formula, space group, case, theory, remark, result, measured
BiGaO2S, P4mm, electrons, r²SCAN with spin–orbit coupling, -, peak thermoelectric power factor per relaxation time at 300 K for a thermopower magnitude of 100 μV/K or more 2.4 ×10¹⁰ W/(m K² s); peak thermoelectric power factor per relaxation time at 600 K for a thermopower magnitude of 100 μV/K or more 6.6 ×10¹⁰ W/(m K² s); peak thermoelectric power factor per relaxation time at 900 K for a thermopower magnitude of 100 μV/K or more 14 ×10¹⁰ W/(m K² s), -
ordered W0.75Mo0.25, I4/mmm, -, r2SCAN, -, temperature coefficient of resistivity at 300 K 0.37 % per K; electrical resistivity at 77 K 0.68 micro-ohm cm; 8 nm wire resistivity at 300 K along the best of three axes 16 micro-ohm cm; current-weighted MFP at 300 K 17 nm; Drude scattering time τ at 300 K 16 fs; κel at 300 K from the Wiedemann–Franz relation 130 W/(m K), -
MnFe2In, Fm-3m, -, r2SCAN, not the ground state; doubtful, lowest optical phonon frequency at Γ (imaginary shown as negative) -237.3 cm⁻¹, -
K2CdSn, Cmcm, -, r2SCAN, -, energy separation between the two highest valence bands 0.51 eV, -
orthorhombic calcium stannate, -, -, r2SCAN, -, C44 80.7 GPa; C55 90.8 GPa; C66 99.4 GPa, -
manganese(II) nitride (Mn3N2), R-3c, -, r2SCAN, -, d(log moment)/d(log volume) 0.86; K 106 GPa, -
CaNiSi, P213, -, r2SCAN, -, electron occupation of the 3d subshell per nickel atom 9.0; normalized first moment of the occupied Ni 3d projected density of states about EF -2.22 eV; electron occupation of the 3p subshell per silicon atom 3.5; normalized first moment of the occupied Si 3p projected density of states about EF -2.85 eV, -
CaAl2C2, P-3m1, -1.2% biaxial strain in the (0001) plane, r2SCAN, -, strain along the (0001) plane normal 0.442 %, -
TaZrCGe, P-6m2, -, r2SCAN, -, phonon-limited basal-plane resistivity at 300 K 40.67 micro-ohm cm; phonon-limited electrical resistivity ρc at 300 K 88.67 micro-ohm cm; electron-phonon coupling constant λ 0.806; electron mean free path λ (300 K) 3.263 nm, -
lithium peroxide (Li2O2), P-62m, -, GW (G0W0 from r²SCAN), -, theoretical smallest direct gap 7.15 eV; QP weight at the VBM 0.80; quasiparticle renormalization factor Z at the CBM 0.82, "Li2O2 (P63/mmc): optical gap 3.0 eV (powder, 295 K, UV/Vis diffuse reflectance)"
KCaCrCl6, P-31c, -, r²SCAN+U+rVV10, -, density-of-states mass of conduction electrons 18 m_0; effective DOS Nc (T = 300 K) 1.9e+21 per cm³; spacing of the two lowest conduction bands in the spin channel of the CBM 0.00 eV; energy separation to the opposite-spin conduction band minimum 1.31 eV; hole mass 8.3 m_0; valence-band density-of-states effective mass 9.0 m_0, -
BaEuH2I2, P4mm, -, r²SCAN+rVV10, -, normalized first moment of the occupied H 1s projected density of states about the VBM -3.54 eV; electron occupation of the 5p subshell per iodine atom 5.5; normalized first moment of the occupied I 5p projected density of states about the VBM -4.11 eV, -
Li4Tb3SbS8, R-3m, -, r²SCAN shifted to the HSE06 gap, -, refractive index for 589 nm light polarised normal to the c axis 2.83; refractive index at 589 nm for light polarized along c 2.62, -
BaO2(001) on top of SiC(100) (F-43m), -, -, r²SCAN+rVV10, -, minimum atom–atom distance between film and substrate 1.54 Å, -
Lu2SiO5, P21/c, -, HSE06, -, theoretical band-gap energy 6.35 eV, Lu2SiO5 (C2/c): optical gap 6.6 eV (8 K)
Am3Si2B6O16, P-1, -, r2SCAN, "One compound that might be among its lowest competing phases, Am3Si2O7(BO3) (structure by analogy, space group Pbca, with 128 atoms in its primitive cell), went uncalculated, so the energy above the hull may be too low", convex hull distance ΔE_hull 22 meV per atom, -
LaMoN3, C2/c, -, r2SCAN, -, average Bader volume of La 19.4 Å³; average Bader volume of Mo 12.2 Å³; average Bader volume of N 16.7 Å³, -
ordered WSe0.5STe0.5, Cm, -0.5% uniaxial strain parallel to [001], r²SCAN+rVV10, -, lowest optical phonon frequency at Γ (imaginary shown as negative) 20.03 cm⁻¹, -
BaCuAsF, P4/nmm, -, r2SCAN, -, real part ε1 of the complex permittivity for 633 nm light 5.7; imaginary relative permittivity (2nk) at 633 nm 0.89, -
ZrTi2InC, P4/mmm, -, HSE06, -, lowest optical phonon frequency at Γ (imaginary shown as negative) 125.5 cm⁻¹, -
Hf4CrZn3, P4/mmm, -, r2SCAN, "metallic, and in good metals electrons carry most of the heat", B/G ratio 2.16; speed of sound (longitudinal) 4.23 km s⁻¹; sound velocity vT (shear mode) 2.26 km s⁻¹; average speed of sound 2.53 km s⁻¹; Debye temperature θD 289 K; minimum phonon thermal conductivity 0.72 W/(m K), -
Ba2AgB2O6, C2/m, "carbon dopant on a boron site, 1 in every 6 substituted", r²SCAN+SOC, doubtful: it includes the strain energy of another functional's geometry, substitution energy E_sub 1.79 eV, -
Rb3TlBe2F8, P-3m1, -, r2SCAN, -, me* in the ab plane 1.5 m_0; effective electron mass in the c direction 7.2 m_0, -
Ra3Sc2AmO9, P-3m1, -, r2SCAN, -, mean Bader charge on radium atoms 1.61 e; mean Bader charge on scandium atoms 2.07 e; mean Bader charge on americium atoms 2.47 e; mean Bader charge on oxygen atoms -1.27 e, -
TlHP2O7, P21/c, p-type transport, HSE06 with spin–orbit coupling, "The holes are so heavy that they may hop rather than move in bands, which the calculation assumes", thermoelectric power at 600 K and a carrier density of 1e+18 cm⁻³ 786 uV/K; thermoelectric power at 600 K and a carrier density of 1e+19 cm⁻³ 587 uV/K; thermoelectric power at 600 K and a carrier density of 1e+20 cm⁻³ 388 uV/K; thermoelectric power at 600 K and a carrier density of 1e+21 cm⁻³ 187 uV/K, -
tetragonal PTO, P4mm, "thallium dopant on a lead site, in the growth limit that most favours this defect", r²SCAN with HSE06 band edges, further charges may be stable, defect formation energy at mid-gap 0.07 eV, -
Mn2Fe3Al3, Cmmm, -, r2SCAN, -, volume per atom 12.8 A^3/atom, -
Y2MnNi4P3, P-4m2, -, r2SCAN, -, G-modulus 68.6 GPa; Young's modulus E 178 GPa; lateral contraction ratio ν 0.30; ρ_calc 6.48 g/cm3; K 147 GPa; universal elastic anisotropy (AU) 0.29, -
IrPd3, Pm-3m, on the lattice of IrRh3, PBEsol, -, VRH shear modulus G 116.7 GPa; Young's modulus (Voigt–Reuss–Hill average) 312.2 GPa; second-order elastic constant C11 415.1 GPa; second-order elastic constant C12 271.2 GPa; second-order elastic constant C44 161.5 GPa; polycrystalline Poisson's ratio ν (Hill average) 0.337, -
SrTaO3, I4/mcm, (110) surface, r2SCAN, -, E_surf 1.34 J/m², -
GaSe2, P-1, -, r²SCAN+rVV10, -, C44 16.0 GPa; C55 11.5 GPa; C66 8.8 GPa; C14 1.8 GPa; C15 0.3 GPa; C16 0.7 GPa, -
YMg3Cu, Cmmm, -, r2SCAN, -, formation enthalpy -0.12 eV/atom, -